First-principles data

We ran r2SCAN+rVV10 on C₈H₂₀BiCuI₅N (space group P-1) and found that its theoretical lowest direct bandgap including spin-orbit interaction is 1.36 eV. We ran DFT (r2SCAN) on SrPt3P (space group P4mm) and found that its DOS(E_F) is 0.63 per eV per atom. We ran DFT (r2SCAN) on CuRhLa₂As₂O₂ (space group P-4m2) and found that its mean atoms-in-molecules (AIM) basin volume for La is 19.7 Å3, its mean atoms-in-molecules (AIM) basin volume for Rh is 19.1 Å3, its mean atoms-in-molecules (AIM) basin volume for Cu is 13.4 Å3, its mean atoms-in-molecules (AIM) basin volume for As is 23.4 Å3 and its mean atoms-in-molecules (AIM) basin volume for O is 13.6 Å3. We ran HSE06+SOC on Bi₄GeS₇ (space group Cm) and found that its S (undoped, τ ∝ 1/DOS, 300 K) is -925 uV/K, its S (undoped, τ ∝ 1/DOS, 600 K) is -466 uV/K and its S (undoped, τ ∝ 1/DOS, 900 K) is -311 uV/K. We ran r2SCAN+rVV10 with HSE06 band edges on Rh(111) on Ga2O3(11−20) (corundum structure) and found that its n-type Schottky barrier is 1.30 eV. When CdAuKS₂ (space group P2/c) (+0.5% uniaxial deformation along [100]) is calculated with DFT (r2SCAN), the electron effective mass is 0.43 m0. We ran HSE06+D3 on a sheet of In2TeSe (space group P-3m1) (1 layer) and found that its cleaving energy is 0.2 J/m^2. We ran r2SCAN+rVV10 with HSE06 band edges on Li at the Cd position in In₂CdGeAs₄ (space group I-42m) and found that its (0/−) level relative to the valence band maximum is 0.02 eV and its (0/−) level's depth below the conduction band minimum is 0.45 eV. In experiments on CuLa2O4 (Cmce), the highest zone-centre phonon is 684 cm⁻¹ (10 K, infrared reflectance with Kramers-Kronig analysis). When T′-CuLa₂O₄ (space group I4/mmm) is calculated with hybrid DFT (HSE06), the ω of the strongest Raman mode in HSE06 is 462 cm⁻¹, the HSE06 differential Raman cross section per unit volume of the most intense peak above 50 cm⁻¹ is 102.1 10⁻⁹ per cm and steradian, the total Raman scattering efficiency above 50 cm⁻¹ (HSE06, LO modes excluded) is 204.8 10⁻⁹ per cm and steradian, the strongest-peak-to-total Raman area ratio A_peak/A_total (HSE06) is 50 % and the maximum phonon frequency ω_max at Γ (HSE06, no NAC) is 505 cm⁻¹. We ran hybrid DFT (HSE06) on La on Ca's site next to interstitial H in CaF2 (space group Fm-3m) (remark: La_Ca–H_i(+2) is lower with its parts further apart) and found that its metastable (2+/+) level relative to the valence band maximum is 5.09 eV and its metastable (2+/+) level's depth below the conduction band minimum is 4.36 eV. In the lab, YMnO3 (P63cm) shows an ordered moment of 3.3 μB (hexagonal, for Mn, 10 K, neutron powder diffraction). We ran SCAN on YMnO3 (space group P63cm) and found that its spin moment per Mn atom is 3.13 Bohr magnetons. When La2CoRu2 (space group Immm) is calculated with DFT (r2SCAN), the spectral position of the reflectivity minimum is 530 nm and the reflectance R(λ_dip) is 55 %. When Zn₃Hg₂S₅ (space group R3m) (-3% uniaxial deformation along [1-100]) is calculated with DFT (PBEsol), the ΔE vs. the undeformed cell is 4.006 meV atom⁻¹ and the uniaxial stress (tension positive) is -1.854 GPa. When the NiHf₂Si₂(100) surface (space group P4/mbm) (12.3-Å-thick slab) is calculated with DFT (r2SCAN), the average DOS within approximately ±0.2 eV of the Fermi level is 0.384 states/eV per atom. When RhCuCa₃O₆ (space group C2/c) is calculated with DFT (r2SCAN), the DOS effective mass m_d* of the conduction band is 6.6 m0, the effective DOS N_c (T = 300 K) is 4.2e+20 cm^-3, the gap to the next-higher conduction band in the same spin channel is 0.00 eV, the energy offset to the CBM of the other spin channel is 0.74 eV, the effective mass of holes is 4.8 m0 and the density-of-states mass m_d* for holes is 4.0 m0. When BaGeS₃ (space group P2₁/c) is calculated with r2SCAN+rVV10, the electron effective mass is 0.60 m0. When the PdMg₄La(001) surface (space group Pmma) (outermost layer La, subsurface 2 Mg) is calculated with DFT (r2SCAN), the outward relaxation of surface La atoms relative to the slab center is -0.11 Å. We ran DFT (r2SCAN) on Sc on Al's site next to Sc on Al's site in wurtzite AlN (space group P63mc) and found that its binding energy (Sc_Al⁰ + Sc_Al⁰ → (Sc_Al–Sc_Al)⁰, energy released on pairing) is -0.01 eV. We ran PBEsol on HSE06 bands+SOC on holes in CdZn3Te4 (space group P-43m) and found that its 300 K drift mobility is 140 cm²/Vs, its weighted mobility μ_w at 300 K is 93 cm²/Vs, its diffusivity at 300 K is 3.6 cm²/s, its transport lifetime τ_tr at 300 K is 40 fs, its acoustic-phonon resistivity share ρ_ac/ρ to the nearest 5% is 10 and its 300 K effective mass for conductivity calculations is 0.51 m0. We ran r2SCAN with HSE06 band edges on an Er interstitial in xenotime ErPO₄ and found that its ZPL position for electron capture by a center of charge +2 is 4.41 eV, its Franck–Condon shift for electron capture at charge +2 is 2.64 eV, its mean phonon energy ħω for electron capture at q = +2 is 29 meV, its classical barrier for electron capture by multiphonon emission at a center of charge +2 is 0.30 eV, its emission peak energy for radiative electron capture in charge state +2 is 1.78 eV and its photoluminescence linewidth at 300 K for recombination of a conduction-band electron with the defect in charge state +2 is 0.91 eV. When ZrScN (space group P-6m2) (+1.5% biaxial (11-20) strain at constant perpendicular cell length) is calculated with DFT (PBEsol), the frequency of the lowest Γ-point optical mode (negative values denote imaginary frequencies) is 41.57 cm⁻¹. We ran DFT (r2SCAN) on VWZrN₂ (space group Cc) and found that its room-temperature resistivity is 60 μΩ·cm. When AgPdSc (space group Cmcm) is calculated with hybrid DFT (HSE06), the average DOS within approximately ±0.4 eV of the Fermi level is 0.378 states/eV per atom. When ScPdPtAl (space group F-43m) is calculated with DFT (r2SCAN), the DOS at E_F with SOC is 0.45 per eV per atom.